Simulation summary

formula, symmetry, method, volume [Å³ per atom], observed
Mg3ZnSe2Te2, R3m, HSE06, 28.8, -
TiCu₂Pt₂, "I4/mmm, #139", MACE-MPA-0 (machine-learned potential), 14.3, -
CsKGa₂S₄, "I422, #97", r2SCAN, 26.0, -
Rb₃LiPb₄, "Cmcm, #63", r2SCAN, 39.6, -
geikielite (MgTiO₃), -, revTPSS, 10.3, volume = 10.25 Å³/atom (diffraction)
Sr₂Pd₄PtBi₃, "P4̄m2, #115", r2SCAN, 23.8, -
LiNb₆N₃S₆, "P3̄1m, #162", r2SCAN, 16.0, -
Ta₂Nb₉, "C2/m, #12", PET-OMAD-S (machine-learned potential), 17.6, -
TlGeVBr6, P312, r2SCAN+U+rVV10, 32.1, -
Fe2NiSn, P4/mmm, HISS, 14.4, -
Ba2CaH6, P-3m1, r2SCAN, 16.2, -
Sr₂Ag, "C2/m, #12", PET-OMat-S (machine-learned potential), 40.1, -